Y2PdCuGa4 (space group Amm2, no. 38)
functional: r²SCAN
electron-phonon coupling parameter λep: 0.30
relative contribution of the three lowest phonon branches to λ: 21 %
superconducting critical temperature Tc: 0.00 K
anisotropic superconducting transition temperature: 0.00 K
renormalized Sommerfeld coefficient γ0(1 + λep): 6.8 mJ/(K² mol of formula units)
total density of states at EF (spin up + spin down): 0.28 per eV per atom

Sr3Rh8B6 (space group Fmmm, no. 69)
functional: r²SCAN
electron-phonon coupling parameter λep: 0.28
relative contribution of the three lowest phonon branches to λ: 7 %
superconducting critical temperature Tc: 0.00 K
anisotropic superconducting transition temperature: 0.12 K
renormalized Sommerfeld coefficient γ0(1 + λep): 14 mJ/(K² mol of formula units)
total density of states at EF (spin up + spin down): 0.27 per eV per atom
experiment: superconducting temperature = 3.4 K

YPdAl4Ge2 (space group R-3m, no. 166)
functional: r²SCAN
electron-phonon coupling parameter λep: 0.23
relative contribution of the three lowest phonon branches to λ: 16 %
superconducting critical temperature Tc: 0.00 K
anisotropic superconducting transition temperature: 0.00 K
renormalized Sommerfeld coefficient γ0(1 + λep): 4.6 mJ/(K² mol of formula units)
total density of states at EF (spin up + spin down): 0.20 per eV per atom

Rh2Ga9 (space group Pc, no. 7)
functional: GGA-PBEsol
electron-phonon coupling parameter λep: 0.53
relative contribution of the three lowest phonon branches to λ: 17 %
superconducting critical temperature Tc: 1.0 K
anisotropic superconducting transition temperature: 1.1 K
critical temperature Tc estimated with McMillan's equation: 1.2 K
Allen-Dynes superconducting critical temperature: 1.3 K
experiment: superconducting temperature = 1.95 K (Rh2Ga9 type)

CaCu4P2 (space group P4_2/mnm, no. 136)
functional: r²SCAN
electron-phonon coupling parameter λep: 0.13
relative contribution of the three lowest phonon branches to λ: 10 %
superconducting critical temperature Tc: 0.00 K
anisotropic superconducting transition temperature: 0.00 K
renormalized Sommerfeld coefficient γ0(1 + λep): 3.1 mJ/(K² mol of formula units)
total density of states at EF (spin up + spin down): 0.17 per eV per atom

UFe4Al8 (space group I4/mmm, no. 139)
functional: GGA-PBEsol
spin-resolved e-ph coupling parameter λ (minority spin): 0.25
spin-resolved λtr for the minority channel: 0.24

Ni3Sn-type LaAl3 (space group P63/mmc)
functional: r²SCAN
electron-phonon coupling parameter λep: 0.28
relative contribution of the three lowest phonon branches to λ: 17 %
superconducting critical temperature Tc: 0.00 K
anisotropic superconducting transition temperature: 0.00 K
renormalized Sommerfeld coefficient γ0(1 + λep): 4.3 mJ/(K² mol of formula units)
total density of states at EF (spin up + spin down): 0.36 per eV per atom

HoAgPb (space group P63mc)
functional: r²SCAN
electron-phonon coupling parameter λep: 0.10
relative contribution of the three lowest phonon branches to λ: 30 %
superconducting Tc without 4f moments: 0.00 K
SC transition temperature including gap anisotropy in the absence of 4f moments: 0.00 K
renormalized Sommerfeld coefficient γ0(1 + λep): 0.96 mJ/(K² mol of formula units)
total density of states at EF (spin up + spin down): 0.12 per eV per atom